The atomic electron affinity of selenium is 195 kJ/mol.

The atomic electron affinity of tin is 107 kJ/mol.